Computed values

## Re<sub>3</sub>S<sub>4</sub>Cl (P-1, triclinic), isolated sheet, 2L
PBE+D3(BJ) results
cleaving energy: 0.4 J/m²

## Li<sub>2</sub>PdPt (P-3m1, trigonal)
r2SCAN meta-GGA results
room-temperature resistivity: 4 μΩ·cm

## lead scandium tantalate (P4/mmm, tetragonal)
r2SCAN meta-GGA results
formation energy: -2.6 eV/atom

## LuAsO<sub>3</sub> (R-3c, rhombohedral)
GGA-PBEsol results
lowest optical phonon frequency at Γ (imaginary shown as negative): -304.9 cm-1

## NaFeO2 (P63mc)
r²SCAN+U results
volume per atom: 11 Å3/atom
experiment: NaFeO2 (Pna21): volume = 13.60 Å³/atom (diffraction)

## ordered Mg<sub>0.5</sub>Zn<sub>0.5</sub>Se (P3m1, trigonal)
DFT-LDA results
K<sub>0</sub>: 60 GPa

## TiNb<sub>7</sub>B<sub>8</sub>S<sub>8</sub> (P3m1, trigonal)
r2SCAN meta-GGA results
volume per atom: 15 Å3/atom

## CaAl<sub>2</sub>Se<sub>4</sub> (I422, tetragonal)
r2SCAN meta-GGA results
calculated energy gap: 3.3 eV

## magnesium cyanamide (R-3m, rhombohedral)
DFT-LDA results
lowest optical phonon frequency at Γ (imaginary shown as negative): 265.4 cm-1

## tetragonal SRO (I4/mcm, tetragonal), uniaxial [100] strain of +1.2%
GGA-PBEsol results
calculated energy gap: 0.0 eV
experiment: unstrained SrRuO3 (Pnma): band gap = 0 eV (a metal, no gap)

## rutile vanadium dioxide, antiferromagnetic order between adjacent (001) planes
GGA-PBE results
lattice parameter a: 4.615 Å
c-axis lattice parameter: 2.779 Å
density ρ: 4.653 g/cc
mean distance to the closest neighbouring atom: 1.912 Å
experiment: VO2 (P42/mnm): a = 4.556, c = 2.86 Å (cell with a = b); VO2 (tetragonal, P42/mnm): density = 4.65 g/cm³ (theoretical density)

## Mo2ReO6 (P42/mnm), no spin
r2SCAN meta-GGA results
density ρ: 8.09 g/cc
cohesive energy E<sub>c</sub>: 5.86 eV/atom
DOS(E<sub>F</sub>): 0.259 per eV per atom

## BaNi2(AsO4)2 (R-3)
r²SCAN+U results
density ρ: 5.26 g/cc

## CuAu-ordered Ga<sub>0.5</sub>Al<sub>0.5</sub>As (P-4m2, tetragonal)
PBEsol on HSE06 bands with spin–orbit coupling results
hole mobility in the ab plane at 300 K: 222.1 cm² V⁻¹ s⁻¹
hole drift mobility μ<sub>p</sub> (∥ c, T = 300 K): 227.6 cm² V⁻¹ s⁻¹
longitudinal hole mobility μ<sub>h</sub> (along the stress, T = 300 K): 227.6 cm² V⁻¹ s⁻¹
average hole mobility perpendicular to the stress at 300 K: 222.1 cm² V⁻¹ s⁻¹

## geikielite (magnesium titanate) (R-3, rhombohedral), 2.5 GPa
GGA-PBE results
calculated minimum vertical band gap: 3.604 eV
experiment: MgTiO3 (R-3) at ambient pressure: band gap = 3.7 eV (298 K)

## Cd<sub>2</sub>Mg<sub>2</sub>SeTe<sub>3</sub> (Pmm2, orthorhombic)
GGA-PBEsol results
hole effective mass (harmonic mean over directions): 0.281 mₑ